DFT results

[r2SCAN] Ti4MoRu3 [P4/mmm]: energy of formation = -0.64 eV/atom
[r²SCAN+rVV10] Ba2Ag2Se3 [C2/m]: bulk modulus = 47 GPa
[r2SCAN] EuCo2Al9(10-10) [P6/mmm], EuAl-terminated, with 2 Al beneath and, on the other side, terminated by 2 Al, with Co beneath: mean surface energy = 1.39 J/m², mean tensile surface stress averaged over directions = 0.7 N/m
[HSE06] CuCd2InS4(110) [I-42m], S-terminated, with 2 Cd beneath, from the bulk band edges: surface ionization energy = 6.05 eV
[r2SCAN] Ni7Ge3 [C2/m] (remark: metallic, and in good metals electrons carry most of the heat): bulk over shear modulus = 3.39, longitudinal sound speed = 5.38 km/s, transverse sound speed = 2.48 km/s, mean sound speed = 2.79 km/s, Debye temperature = 370 K, minimum lattice thermal conductivity = 1.1 W/(m K)
[rev-vdW-DF2] CF5NS2 [P-1], biaxially strained by +1% in the (100) plane: volume = 15.5 Å³/atom; vs experiment: unstrained CF5NS2 (P-1): volume 15.72 Å³/atom (diffraction)
[HSE06] lanthanum diphosphide [Cc], Sr at the La position (SrLa) (site 3 of 4), substituted fraction x = 1/8: computed widest gap near the Fermi level = 0.915 eV, computed gap between filled and empty levels = 0.000 eV
[r²SCAN shifted to the HSE06 gap] NaB3O5 [Pna21]: refractive index at long wavelengths = 1.56, electronic permittivity = 2.44, refractive index at 589 nm = 1.57, birefringence at long wavelengths = 0.038, birefringence at 589 nm = 0.039, Abbe number = 85; vs experiment: NaB3O5 (phase not stated): refractive index 1.518 (at 589 nm, least principal value)
[PET-OMAD-S (machine-learned potential)] TaTi2Mo5 [I4/mmm] (remark: without LO-TO splitting): top optical phonon = 286 cm-1
[DD-r²SCANH with spin-orbit coupling] ordered CaTe0.75S0.25 [R3m]: computed band gap = 4.08 eV
[mTASK] SrCaZr2O6 [P4/mmm]: median energy of the optical transitions = 10.27 eV
[r2SCAN] YRh4Ga2Al [R-3m]: energy of formation = -0.89 eV/atom